| formula | space group | functional | result | experiment |
|---|---|---|---|---|
| Aurivillius-phase BaBi2Nb2O9 | - | GW (G₀W₀@r2SCAN) | theoretical least direct gap 3.31 eV; quasiparticle weight at valence top 0.74; quasiparticle weight at conduction bottom 0.79; theoretical band gap with spin-orbit coupling 2.91 eV; theoretical least direct gap with spin-orbit coupling 3.26 eV | band gap = 3.2 eV (powder, UV-visible absorption) |
| Cl6Li2RbSc | R-3 | DFT-HSE06 | theoretical least direct gap 5.78 eV; theoretical band gap with spin-orbit coupling 5.64 eV | - |
| C28H8F10S4 | P-1 | DFT-HSE06 | theoretical least direct gap 1.94 eV; theoretical band gap with spin-orbit coupling 1.86 eV | - |
| AgCrO4Rb | P31c | DFT-HSE06 | theoretical least direct gap 3.57 eV; theoretical band gap with spin-orbit coupling 3.46 eV; theoretical least direct gap with spin-orbit coupling 3.46 eV | - |